Computed values

Within DFT (PBEsol), Sn2PtBa in R-3m is found to have a lowest zone-centre optic mode frequency (negative when imaginary) of 66.17 cm-1, a 300 K lattice-scattering resistivity in the basal plane of 18.66 μΩ·cm, a phonon-limited resistivity along the c axis at 300 K of 40.74 μΩ·cm, an electron-phonon coupling strength λ of 0.350 and a mean free path of electrons at 300 K of 9.233 nm. Within r²SCAN+rVV10, C12H12CuN2O7S in P-1 is found to have a shortest H–O distance of 0.99 Å, a shortest N–H distance of 1.02 Å, a shortest H–C distance of 1.08 Å, a shortest C–O distance of 1.24 Å, a shortest N–C distance of 1.34 Å and a minimum C–C interatomic distance of 1.36 Å. Within r2SCAN meta-GGA, YSc3Pt4 in P4/mmm is found to have a rigidity modulus of 37.5 GPa, an elastic modulus (E) of 103 GPa, a Poisson coefficient of 0.38, a mass density of 11.2 g/cc, a bulk modulus −V(∂P/∂V) of 142 GPa and a universal elastic anisotropy (AU) of 0.06. Ni2Sn in Fd-3m was studied in BEEF-vdW, where its average volume per atom equals 14.6 Å3/atom. The (110) surface of ZnBeTe2 in Pmn21 (ending in ZnBeTe2 over ZnBeTe2) was studied in r²SCAN+rVV10, where its surface energy γ equals 0.42 J/m2. HoIrSi2 in Cmcm was studied in r2SCAN meta-GGA, where its average volume per atom equals 17.6 Å3/atom. Ag4SiGeSe2Te4 in Cm was studied in PET-MAD-S 1.6 (machine-learned potential), where its formation enthalpy equals -0.14 eV/atom. Within Boltzmann transport at a constant relaxation time (r²SCAN's bands fitted to HSE06's, with spin-orbit coupling), SnSr2 in Pnma (temperature: 900, bands: hse06, doping: 20) is found to have a p-type Seebeck coefficient S (CRTA, p = 10²⁰ cm⁻³, T = 900 K) of 216 uV/K, a conductivity effective mass at a hole concentration of 10²⁰ cm⁻³ and 900 K of 1.03 m₀, a Fermi surface complexity factor at 900 K for a hole concentration of 10²⁰ cm⁻³ of 0.7, a peak thermoelectric power factor (PF) for holes at 900 K with a constant relaxation time of 10 fs of 13.5 μW/(cm K²), a maximum p-type power factor along the best axis at 900 K (τ = 10 fs) of 28.8 μW/(cm K²) and a best-to-worst-axis S²σ ratio at 900 K, at the hole concentration that maximizes the best-axis S²σ of 21.7. Y4CS2 in Cmmm was studied in MS-B86bl, where its electronic density of states near the Fermi level (within about 0.2 eV) equals 0.455 states/eV per atom. Ga2Au2Pt3 in R-3m was studied in r2SCAN meta-GGA, where its formation enthalpy equals -0.34 eV/atom. cubic strontium fluoride (110) on top of orthorhombic PbBi2S4(001), coincidence cell 2 was studied in r²SCAN+rVV10, where its interfacial work of separation equals 0.373 J/m2, its minimum atom–atom distance between film and substrate equals 2.39 Å and its interface dipole Δ equals -1.41 eV. the PtAgTeO6 (001) surface in C2/c (top layer a half layer of Ag, then 3 O) was studied in r2SCAN meta-GGA, where its Δz of surface Ag (positive away from the slab center) equals -0.36 Å. Within r2SCAN meta-GGA, Sr5C4S in Cm is found to have an average QTAIM charge of C of -0.97 e and an average QTAIM charge of S of -1.62 e. Within r2SCAN meta-GGA, Pd2CeGe in Pnma is found to have a formation enthalpy of -0.87 eV/atom. Be2Cu4PdCo3 in P4/mmm (double counting: fixed, bands: pbesol, kelvin: 600) was studied in PBEsol+DMFT at 600 K with a fixed double counting, paramagnetic, where its Eg (DMFT, paramagnetic) equals 0.0 eV, its DMFT mass enhancement equals 1.90, its DMFT Sommerfeld coefficient per mole of formula units equals 43.2 mJ/(mol K²), its largest persistent on-site moment along one axis in the paramagnetic DMFT solution equals 0.70 Bohr magnetons and its largest equal-time local moment ⟨m_z²⟩^(1/2) from dynamical mean-field theory (DMFT) equals 1.52 Bohr magnetons. In2Ba3GeSi in Imm2 was studied in r2SCAN meta-GGA, where its hyperbolic bandwidth equals 0.22 eV and its average imaginary part of the interband relative permittivity (800–2500 nm) equals 10. Within r2SCAN meta-GGA, matlockite-type BaFBr in P4/nmm is found to have a lowest zone-centre optic mode frequency (negative when imaginary) of 75.83 cm-1, an average κL at 300 K of 2.456 W/(m·K), a κph(300 K) perpendicular to the c axis of 2.755 W/(m·K), a κph ∥ c at 300 K of 1.857 W/(m·K) and an isotopically pure lattice thermal conductivity κ_pure at 300 K, averaged over x, y and z of 2.473 W/(m·K). Within r2SCAN meta-GGA, Mn2MgSe3 in Immm is found to have an electron DOS mass mde of 1.1 m₀, an effective density of states for electrons at T = 300 K of 2.9e+19 per cm³, a ΔE to next CB (same spin) of 0.26 eV, a mh* of 0.59 m₀, a hole DOS mass mdh of 1.4 m₀ and an effective valence band density of states (300 K) of 4.3e+19 per cm³. VMn3Cl8 in R-3m was studied in r²SCAN+U+rVV10, where its highest spin moment in any atom-centred sphere equals 4.49 Bohr magnetons. Within r2SCAN meta-GGA, Rh3PtSn in P-1 is found to have a Rh 4d partial density of states at the Fermi level per eV per Rh atom of 1.13, a Pt 5d partial density of states at the Fermi level per eV per Pt atom of 0.91, a Sn 5s partial density of states at the Fermi level per eV per Sn atom of 0.073 and a Sn 5p partial density of states at the Fermi level per eV per Sn atom of 0.13. InZnBa3 in Cmcm was studied in r2SCAN meta-GGA, where its average volume per atom equals 42.6 Å3/atom. Within r2SCAN meta-GGA, BaAuInGe2 in I4mm is found to have an electron occupation of the 5p subshell per barium atom of 6.0, a centre of gravity of the occupied Ba 5p states with respect to the Fermi energy of -13.71 eV, an electron occupation of the 5d subshell per gold atom of 9.6, a centre of gravity of the occupied Au 5d states with respect to the Fermi energy of -5.03 eV, an electron occupation of the 5s subshell per indium atom of 1.3 and a centre of gravity of the occupied In 5s states with respect to the Fermi energy of -5.59 eV. In the lab, unstrained Nb2CS2 (R-3m) shows a volume of 15.76 Å³/atom (diffraction). Nb2CS2 in R-3m (+1.6% uniaxial strain along [11-20]) was studied in r²SCAN+D3(BJ), where its average volume per atom equals 15.9 Å3/atom. The (101) surface of AgCuIn2Se4 in I-42m (ending in half a plane of Ag over Se) was studied in r²SCAN+rVV10, where its Δz of surface Ag (positive away from the slab center) equals -1.14 Å.